* SiB2O5 (Ama2): HSE06 computed smallest direct band-gap energy E_g,dir 7.71 eV
* CsLiYCl5 (C2/c): r2SCAN+rVV10 computed smallest direct band-gap energy E_g,dir 5.27 eV
* Cd3BeS4 (Pmn2_1): HSE06 computed smallest direct band-gap energy E_g,dir 2.75 eV, mass density 4.46 g cm⁻³, energy relative to the most stable decomposition products 29 meV per atom
* double perovskite Sr2CaWO6 (P2_1/c): HSE06 computed smallest direct band-gap energy E_g,dir 4.76 eV [measured: band gap 3.51 eV (double perovskite, powder, optical gap quoted from earlier work)]
* C10H11Br2CuNO5S (P-1): HSE06 computed smallest direct band-gap energy E_g,dir 2.94 eV
* K4ZnW3O12 (P212121): HSE06 computed smallest direct band-gap energy E_g,dir 6.14 eV, computed band gap in the presence of spin-orbit coupling 6.07 eV, mass density 3.83 g cm⁻³, energy relative to the most stable decomposition products 27 meV per atom
* C24H30N8NiO12 (P-1): HSE06 computed smallest direct band-gap energy E_g,dir 0.92 eV
* Ce4N2Se3 (Pnma): HSE06 computed smallest direct band-gap energy E_g,dir 1.79 eV
* C7H6CoN4 (C2/c): HSE06 computed smallest direct band-gap energy E_g,dir 4.13 eV
* Ag2CuCoF6 (P2_1/c): HSE06 computed smallest direct band-gap energy E_g,dir 3.16 eV
* CeRuH6 (R-3m): HSE06 computed smallest direct band-gap energy E_g,dir 1.62 eV, computed band gap in the presence of spin-orbit coupling 1.56 eV
* InGeSe3 (R-3): HSE06 computed smallest direct band-gap energy E_g,dir 1.82 eV, computed band gap in the presence of spin-orbit coupling 1.40 eV